First-principles data

Q: What does DFT-r2SCAN give for Ir2Sc3 (P-3m1)?
A: The average QTAIM charge of Sc is 1.54 e and the average QTAIM charge of Ir is -2.30 e.

Q: What does DFT-HSE06 give for Hf4Ca3SrO12 (Pm)?
A: The computed bandgap is 6.08 eV.

Q: What does DFT-r2SCAN give for Cu2Rh3Ca (P6/mmm) (remark: metallic, and in good metals electrons carry most of the heat)?
A: The ratio of bulk to shear moduli (K/G) is 2.36, the longitudinal sound velocity is 5.25 km s⁻¹, the vt is 2.74 km s⁻¹, the Debye-averaged speed of sound is 3.06 km s⁻¹, the Debye temperature is 361 K and the glass limit of κ_lat is 0.94 W/(m K).

Task: estimate the DFT-r2SCAN result for CdThAsN (R-3m).
Answer: me* 0.38 m₀

Q: What does DFT-r2SCAN give for Co2Ti3Si4 (C2/m)?
A: The minimum Co–Si interatomic distance is 2.20 angstrom and the minimum Ti–Si interatomic distance is 2.58 angstrom.

Task: estimate the DFT-r2SCAN result for Hf6C2N3 (P-31m).
Answer: plasma frequency ωp 3.07 eV, √⟨v_F²⟩ 4.44 ×10⁵ m/s, ρ·λ 25.4 ×10⁻¹⁶ Ω m², minimum plasma frequency 2.88 eV, largest principal plasma frequency 3.43 eV and ρλ product along the best axis 20.2 ×10⁻¹⁶ Ω m²

Task: estimate the EAM (force field) result for Mo8W (I4/mmm) (+3.6% (100) biaxial strain).
Answer: minimum optical phonon frequency ω_min at the Γ point (imaginary modes negative) 113.9 cm^-1

Q: What does r²SCAN+rVV10 give for hexagonal NbN(10-11)/MgAl2O4(110), coincidence cell 2 (remark: this method failed a lab check: work of separation)?
A: The work of separation (WoS) is 2.59 J/m².

Task: estimate the DFT-r2SCAN result for AuAg4Pt (P4/mmm).
Answer: CIELAB lightness 86, color coordinate a* 2, b* (CIELAB color) 10 and C*ab 10

Q: What does DFT-r2SCAN give for BeZnS2 (R3m) (remark: without LO-TO splitting)?
A: The highest optical phonon frequency at Γ is 572 cm^-1.

Q: What does DFT-r2SCAN give for RuNiTi2 (P4/mmm)?
A: The V/N is 14.0 Å³ per atom.

Q: What does DFT-r2SCAN give for MnVNb (Imma)?
A: The antiferromagnetic ordering temperature is 792 K and the magnetic transition temperature from mean-field theory (MFT) is 1140 K.

Task: estimate the DFT-r2SCAN result for YIrSi (P4/nmm).
Answer: bare intraband plasma frequency ħω_p 3.07 eV, minimum unscreened plasma energy over polarizations 2.88 eV, lowest plasmon frequency 17.95 eV, opaque-surface solar absorptance α_sol 51 %, T_lum (film thickness 10 nm) 31 % and spectral width of the indefinite-permittivity range 0.00 eV

Q: What does DFT-r2SCAN give for BaSb2B4O12 (C2/c) (temp. 300 K)?
A: The median group velocity of heat-carrying phonons along the direction of lowest thermal conductivity is 1.8 km s⁻¹ and the median relaxation time of heat-carrying phonons along the lowest-κ direction is 5.1 ps.

Task: estimate the PET-OMat-S (machine-learned potential) result for PtCuAl6 (P4/mmm) (at 12 GPa).
Answer: V/N 13.9 Å³ per atom

Task: estimate the DFT-r2SCAN result for EuCm3(PO4)4 (Cm).
Answer: minimum P–O interatomic distance 1.54 angstrom, shortest Cm–O bond length 2.38 angstrom and minimum Eu–O interatomic distance 2.38 angstrom

Q: What does r²SCAN+rVV10 give for amorphous Hf0.59Nb0.29Y0.12O2.085 (remark: a learned potential made the glass; this method failed its lab check; its conductivities tend to be low)?
A: The thermal conductivity (Allen-Feldman, 100 K) is 0.404 W/(m K), the thermal conductivity (Allen-Feldman, 150 K) is 0.559 W/(m K), the thermal conductivity (Allen-Feldman, 200 K) is 0.676 W/(m K), the thermal conductivity (Allen-Feldman, 250 K) is 0.762 W/(m K), the thermal conductivity (Allen-Feldman, 400 K) is 0.902 W/(m K) and the thermal conductivity (Allen-Feldman, 500 K) is 0.946 W/(m K).

Q: What does r²SCAN shifted to the HSE06 gap give for InBi2TlO6 (R3)?
A: The direct absorption edge (α = 1 μm⁻¹) is 3.42 eV, the computed absorption threshold measured from the band-gap energy is 0.15 eV, the direct absorption edge (α = 10 μm⁻¹) is 3.70 eV, the α_direct at λ = 589 nm is 0.00 per μm and the η_max of an ideal 0.5 μm thick solar cell (direct transitions only) is 1.5 %.

Q: What does DFT-r2SCAN give for AlNiSc (Pnma)?
A: The V/N is 15.8 Å³ per atom.

Q: What does DFT-r2SCAN give for Pd3Se4 (C2/m)?
A: The lattice parameter a is 12.86 angstrom, the b-axis lattice constant is 3.836 angstrom, the lattice parameter c is 6.395 angstrom, the ρ_calc is 7.638 g cm⁻³, the average nearest-neighbor distance ⟨dNN⟩ is 2.548 angstrom and the cell angle beta (conventional cell) is 118.9 °.

Q: What does DFT-r2SCAN give for RbHgHF6 (P-1)?
A: The conduction-band density-of-states effective mass is 32 m₀, the conduction-band effective DOS at 300 K is 4.5e+21 cm^-3, the energy separation to the next conduction band is 4.72 eV, the effective mass of a hole (m*h) is 4.8 m₀, the m*_DOS,h is 11 m₀ and the hole effective density of states (Nv) at 300 K is 9e+20 cm^-3.

Q: What does r²SCAN+rVV10 give for HoTlS2 (R-3m)?
A: The me* is 0.95 m₀.

Q: What does DFT-PBEsol give for a (001) slab of PtSr2I (P21/m) (9.0 Å slab)?
A: The surface energy is 0.20 J/m².

Task: estimate the DFT-r2SCAN result for a (111) slab of ScGd3O (Pm-3m) (terminated by half a plane of O, with Gd3Sc beneath).
Answer: local moment on the scandium atoms nearest the surface 0.24 μ_B

Q: What does DFT-r2SCAN give for GaSrS3 (P-1) (temp. 300 K)?
A: The lattice thermal conductivity along the a axis within a single 100 nm grain is 1.1 W/(m K), the phonon thermal conductivity in the b direction inside one 100 nm grain is 1.6 W/(m K) and the single-grain lattice thermal conductivity κl (c axis, 100 nm grain) is 1.6 W/(m K).

Q: What does B3LYP give for pyrite-type MnTe2 (remark: in its own antiferromagnetic order)?
A: The magnetization M is 0.00 μB per atom.

Task: estimate the DFT-r2SCAN result for Li4RhH6 (R-3c).
Answer: optical reflectivity R at 450 nm 5 %, optical reflectivity R at 550 nm 19 %, optical reflectivity R at 633 nm 77 % and optical reflectivity R at 650 nm 78 %

Task: estimate the r²SCAN+rVV10 with HSE06 band edges result for Co substituting for Zn (Co_Zn) in AlZn2CuTe4 (I-42m).
Answer: number of unpaired electrons in the 0 charge state 3 and number of unpaired electrons in the -1 charge state 2

Task: estimate the HSE06 with spin–orbit coupling result for Ni2In-type CaH2 (P63/mmc).
Answer: ni at 900 K 5.5e+15 cm^-3

Task: estimate the DD-RSH-CAM result for Rh on Si's site in 3C-SiC (F-43m) (remark: further charges may be stable).
Answer: E(+/0) - E_VBM 1.85 eV, E_CBM - E(+/0) 0.60 eV, E(0/-) - E_VBM 2.30 eV and E_CBM - E(0/-) 0.16 eV

Task: estimate the DFT-r2SCAN result for Ga8CoLu2 (P4/mmm) (remark: metallic, and in good metals electrons carry most of the heat).
Answer: ratio of bulk to shear moduli (K/G) 1.64, longitudinal sound velocity 4.36 km s⁻¹, vt 2.53 km s⁻¹, Debye-averaged speed of sound 2.80 km s⁻¹, Debye temperature 325 K and glass limit of κ_lat 0.79 W/(m K)
Experimentally, Ga8CoLu2 (P4/mmm) has a Debye temperature of 301 K (tetragonal, single crystal, calorimetric, heat capacity).

Q: What does DFT-r2SCAN give for Mg5La (Cmmm)?
A: The spectral width of the indefinite-permittivity range is 0.00 eV and the mean ε2 over 800–2500 nm (interband only, no Drude term) is 42.